Calculated properties

Calculations on the Sb vacancy (VSb) in antimony sulfide (space group C2/m, No. 12) (site 4i at 0.25 0 0.68, in the growth that favours it most) with r²SCAN+rVV10 with HSE06 band edges (remark: further charges may be stable) yield a defect formation energy of the +1 charge state for E<sub>F</sub> at the valence band edge of 0.51 eV, a defect formation energy of the 0 charge state for E<sub>F</sub> at the valence band edge of 1.98 eV, a defect formation energy of the -1 charge state for E<sub>F</sub> at the valence band edge of 2.08 eV and a defect formation energy of the -3 charge state for E<sub>F</sub> at the valence band edge of 3.36 eV.
Calculations on Ca<sub>2</sub>Ni<sub>3</sub>Al<sub>9</sub> (space group Cmcm, No. 63) with r²SCAN yield an optical reflectivity R at 450 nm of 60 %, an optical reflectivity R at 550 nm of 60 %, an optical reflectivity R at 633 nm of 58 % and an optical reflectivity R at 650 nm of 58 %.
With r²SCAN+rVV10, we obtain for BaLu<sub>2</sub>Se<sub>4</sub> (space group Pnma, No. 62) an average volume per atom of 27.4 A^3/atom. When it is measured, the volume is 27.54 Å³/atom (293 K, diffraction).
Calculations on cubic PbS (111) deposited on hexagonal Mg<sub>3</sub>BN<sub>3</sub> (10-10) with r²SCAN+rVV10 with HSE06 band edges yield a valence-band offset (PbS minus Mg<sub>3</sub>BN<sub>3</sub>) of 0.74 eV.
Calculations on SrLaMg2Rh (space group P4/mmm) with r²SCAN yield an average volume per atom of 30.0 A^3/atom.
Calculations on Nb2CoAl3 (space group P63/mmc) with r²SCAN yield an average volume per atom of 14.8 A^3/atom.
Calculations on RbMnVO4 (space group P63) with r²SCAN+U yield a Pugh ratio (K/G) of 2.62, a P-wave velocity V<sub>P</sub> of 3.82 km/s, a transverse sound velocity of 1.92 km/s, an average sound velocity of 2.15 km/s, a Debye characteristic temperature of 246 K and a minimal lattice thermal conductivity (k<sub>min</sub>) of 0.63 W/mK.
Calculations on BaAu<sub>6</sub>Bi<sub>2</sub> (space group Immm, No. 71) with r²SCAN+rVV10 yield a shortest Au–Au bond length of 2.69 Å, a d<sub>NN</sub>(Au–Bi) of 2.84 Å and a d<sub>NN</sub>(Ba–Au) of 3.17 Å.
Calculations on Cd2SnSSe2 (space group P-3m1) with AM05 (remark: without LO-TO splitting) yield a highest Γ-point phonon frequency of 211 cm⁻¹.
Calculations on COSe (space group R3m, No. 160) (on the lattice of COS) with r²SCAN yield a theoretical min. direct gap of 4.284 eV.
With r²SCAN, we obtain for Co3CdN (space group Pm-3m) a maximum atomic magnetic moment μ<sub>max</sub> of 1.25 μB, a μ_0M_s of 0.78 T, a magnitude of the spin polarization at the Fermi level of 49 % and an E(lowest non-FM order) − E(FM) of 46 meV per magnetic atom.
Calculations on Zr3PdPt2ZnAl2 (space group Amm2) with r²SCAN yield a bulk elastic modulus of 157 GPa.
With r²SCAN, we obtain for Hf<sub>3</sub>Zr<sub>3</sub>IrSb<sub>2</sub> (space group P-62m, No. 189) a real relative permittivity (n² − k²) at 633 nm of 1.7 and an ε″(633 nm) of 22.
Calculations on Mn<sub>4</sub>GaGe<sub>3</sub> (space group R3, No. 146) with r²SCAN yield a d(log moment)/d(log volume) of 1.11 and a bulk modulus (K) of 77.8 GPa.
With DFT-LDA, we obtain for Hf<sub>3</sub>Fe<sub>4</sub>In (space group R-3m, No. 166) a density of electronic states g(E) within roughly 0.2 eV on either side of the Fermi level of 1.164 states/eV per atom.
With r²SCAN, we obtain for the Cu<sub>2</sub>HgSnSe<sub>3</sub>S(110) surface (space group Cm, No. 8) a surface energy per unit area of 0.37 J/m2.
Calculations on FeCo<sub>2</sub>Ni<sub>9</sub> (space group P4/mmm, No. 123) with r²SCAN + SOC yield a μ₀M_spin of 1.25 T.
Calculations on NbNi<sub>2</sub>Te<sub>3</sub> (space group P2<sub>1</sub>/m, No. 11) with r²SCAN+rVV10 yield an average net Bader charge per Ni atom of -0.14 e, an average net Bader charge per Nb atom of 1.27 e and an average net Bader charge per Te atom of -0.33 e.
With r²SCAN, we obtain for CsKAgSb (space group Ama2, No. 40) (remark: doubtful) a harmonic mean of the directional hole effective masses of 1.886 m_0.
With r²SCAN, we obtain for Ba5Ca (space group P4/mmm) a μ_0M_s of 0.009 T and a spin polarization at the Fermi level of 16 %.
With r²SCAN, we obtain for the Ca<sub>2</sub>ZrSi<sub>4</sub>O<sub>12</sub>(001) surface (space group P2<sub>1</sub>/m, No. 11) (O termination above 2 O, from the bulk band edges) a surface IP of 7.07 eV.
Calculations on magnesium metastannate (space group Ibca, No. 73) (no spin) with HSE yield a theoretical smallest direct gap of 4.01 eV and a volumetric mass density of 5.56 g/cm^3.
With r²SCAN, we obtain for Mo<sub>2</sub>RhPt (space group Pmm2, No. 25) a 44 component of the elastic stiffness tensor in Voigt notation of 152 GPa, a 55 component of the elastic stiffness tensor in Voigt notation of 137 GPa and a 66 component of the elastic stiffness tensor in Voigt notation of 144 GPa.
Calculations on GdNi<sub>2</sub>Sn<sub>2</sub> (space group P4/nmm, No. 129) with r²SCAN yield a zz component of the Gd electric-field-gradient tensor in its principal axis system of 3.58 ×10²¹ V/m², an asymmetry parameter η of the Gd EFG tensor of 0.05, a Gd quadrupolar coupling constant C<sub>Q</sub> (absolute value) of 110 MHz and a highest-frequency Gd NQR line of 55.0 MHz.
Calculations on MgCd4Te5 (space group I-4) with HSE yield a theoretical smallest direct gap of 1.93 eV.
Calculations on cubic Ir (110) on cubic Cu<sub>3</sub>TaS<sub>4</sub> (110) with r²SCAN+rVV10 yield a minimum distance across the interface d<sub>min</sub> of 2.20 Å and an interface dipole barrier of -0.939 eV.
Calculations on CaLi<sub>2</sub>In (space group Fm-3m, No. 225) (on the lattice of CaAu2In) with HSE yield a density of electronic states g(E) within roughly 0.2 eV on either side of the Fermi level of 0.533 states/eV per atom and an average band velocity magnitude at E<sub>F</sub> of 5.046 10⁵ m/s.
With r²SCAN+rVV10, we obtain for BaIr<sub>2</sub>Sn<sub>2</sub> (space group P4/nmm, No. 129) an average volume per atom of 22.9 A^3/atom.
With r²SCAN+rVV10 shifted to the HSE06 gap, we obtain for TlPbLaBr<sub>6</sub> (space group P-31c, No. 163) a long-wavelength refractive index of 1.96, an electronic dielectric constant of 3.83, a n(589 nm) of 2.02, a Δn (long-wavelength limit) of 0.044, a refractive-index anisotropy at 589 nm of 0.049 and an Abbe number of 21.
With r²SCAN+rVV10, we obtain for MnOSe (space group Pnma, No. 62) (at 300 K) a median v<sub>g</sub> of heat-carrying phonons along the κ<sub>max</sub> direction of 2.6 km/s and a median relaxation time τ of the heat carriers in the direction of maximum thermal conductivity of 28 ps.
With r²SCAN, we obtain for Ca5UN4 (space group C2/m) an E_above_hull of 37 meV atom⁻¹, a cohesive energy of the solid of 4.69 eV/atom, a volumetric mass density of 4.30 g/cm^3 and an E<sub>form</sub> (SOC) of -1.197 eV/atom.
With r²SCAN, we obtain for La<sub>2</sub>Zn<sub>6</sub>Ga<sub>3</sub> (space group P-62m, No. 189) a resistivity–mean free path product along the worst axis of 26.5 ×10⁻¹⁶ Ω m².